{"compound": "LuAgSn", "space_group": "P-62m", "method": "r2SCAN", "plasma frequency [eV]": 1.9, "root-mean-square Fermi velocity [×10⁶ m/s]": 0.49, "D(EF) including both spins [per eV per atom]": 0.12, "λe-ph": 0.12, "λtr": 0.13, "energy below which phonons contribute 50% of the transport coupling constant λtr [meV]": 9.7}
{"compound": "AuZrF6", "space_group": "P-1", "method": "r²SCAN+rVV10", "Au-projected spin moment magnitude from a calculation with spin-orbit coupling [μ_B]": 0.58}
{"compound": "Y2RuIr", "space_group": "Fm-3m", "method": "r2SCAN", "spectral reflectance R(λ) at 450 nm [%]": 33, "spectral reflectance R(λ) at 550 nm [%]": 38, "spectral reflectance R(λ) at 633 nm [%]": 57, "spectral reflectance R(λ) at 650 nm [%]": 60}
{"compound": "Ba2Sr6Pt", "space_group": "Fm-3m", "method": "r2SCAN", "⟨q_Bader⟩(Ba) [e]": 0.44, "⟨q_Bader⟩(Sr) [e]": 0.33, "⟨q_Bader⟩(Pt) [e]": -2.84}
{"compound": "melilite-type Sr2CoGe2O7", "method": "PBEsol", "a-axis lattice constant [Å]": 8.129, "unit-cell parameter c [Å]": 5.310, "experiment": "a = 8.162, c = 5.31 Å (2.5 K, powder neutron diffraction)"}
{"compound": "ScZn2Sn2", "space_group": "Cmcm", "method": "r2SCAN", "single-crystal elastic constant C44 [GPa]": 37.7, "single-crystal elastic constant C55 [GPa]": 47.5, "single-crystal elastic constant C66 [GPa]": 37.1}
{"compound": "NpIr2B2C", "space_group": "I4/mmm", "method": "r2SCAN", "spectral reflectance R(λ) at 450 nm [%]": 50, "spectral reflectance R(λ) at 550 nm [%]": 48, "spectral reflectance R(λ) at 633 nm [%]": 50, "spectral reflectance R(λ) at 650 nm [%]": 51}
{"compound": "YScTa2Ge2", "space_group": "P4mm", "method": "r2SCAN", "4d orbital population per Y atom (occupied states)": 2.1, "occupied Y 4d band centre relative to EF [eV]": -2.15, "3d orbital population per Sc atom (occupied states)": 1.8, "occupied Sc 3d band centre relative to EF [eV]": -1.62, "5d orbital population per Ta atom (occupied states)": 4.1, "occupied Ta 5d band centre relative to EF [eV]": -2.11}
{"compound": "C15 ZrW2(111)/kagome CoSn(0001) junction", "method": "r²SCAN+rVV10", "work of separation W_sep [J/m²]": 5.18, "shortest film–substrate distance [Å]": 2.44, "junction contact potential [eV]": 0.539}
{"compound": "TaWB2", "space_group": "P21/m", "method": "r2SCAN", "V/N [Å3/atom]": 10.8}
{"compound": "Li5AsO", "space_group": "Ama2", "method": "r²SCAN+rVV10", "bulk modulus [GPa]": 43}
{"compound": "As2TeSe2", "space_group": "R-3m", "method": "r²SCAN+SOC", "remark": "The undoped crystal's own electrons and holes change the coefficient by 10 μV/K or more up to 10¹⁹ per cm³ at 600 K and up to 10²⁰ at 900 K, and the second set's often at heavier doping and lower temperature too. Those values, of which some even have their sign reversed, hang on the gap, and on giving electrons and holes the same relaxation time. r2SCAN usually makes a gap too narrow. HSE06 gives these bands a gap of 0.52 eV", "undoped Seebeck coefficient α at 300 K (scattering rate ∝ DOS) [μV K⁻¹]": -510, "undoped Seebeck coefficient α at 600 K (scattering rate ∝ DOS) [μV K⁻¹]": -263, "undoped Seebeck coefficient α at 900 K (scattering rate ∝ DOS) [μV K⁻¹]": -178}
{"compound": "C13H17FO3S", "space_group": "P21", "method": "r²SCAN+rVV10", "Vzz(S) [×10²¹ V/m²]": 7.18, "electric field gradient asymmetry η at the sulfur nucleus": 0.04, "S NQCC (absolute value) [MHz]": 12.1, "highest nuclear quadrupole resonance frequency of sulfur [MHz]": 6.03, "Vzz(F) [×10²¹ V/m²]": 27.6, "electric field gradient asymmetry η at the fluorine nucleus": 0.01}
{"compound": "NbHBr6", "space_group": "P-1", "method": "r²SCAN+rVV10", "Vzz(Nb) [×10²¹ V/m²]": 11.6, "electric field gradient asymmetry η at the niobium nucleus": 0.05, "Nb NQCC (absolute value) [MHz]": 90.1, "highest nuclear quadrupole resonance frequency of niobium [MHz]": 15.0, "Vzz(H) [×10²¹ V/m²]": 0.52, "electric field gradient asymmetry η at the hydrogen nucleus": 0.23}
{"compound": "Sc2AsSe", "space_group": "P63/mmc", "method": "HSE06", "density of states within about 0.4 eV of the Fermi energy [states/eV per atom]": 0.356}
{"compound": "Ag3GaBi3S8", "space_group": "R-3m", "system": "neutral Ga-on-Ag antisite defect, 30 atoms/cell", "method": "HSE06", "density of states within about 0.4 eV of the Fermi energy [states/eV per atom]": 0.021}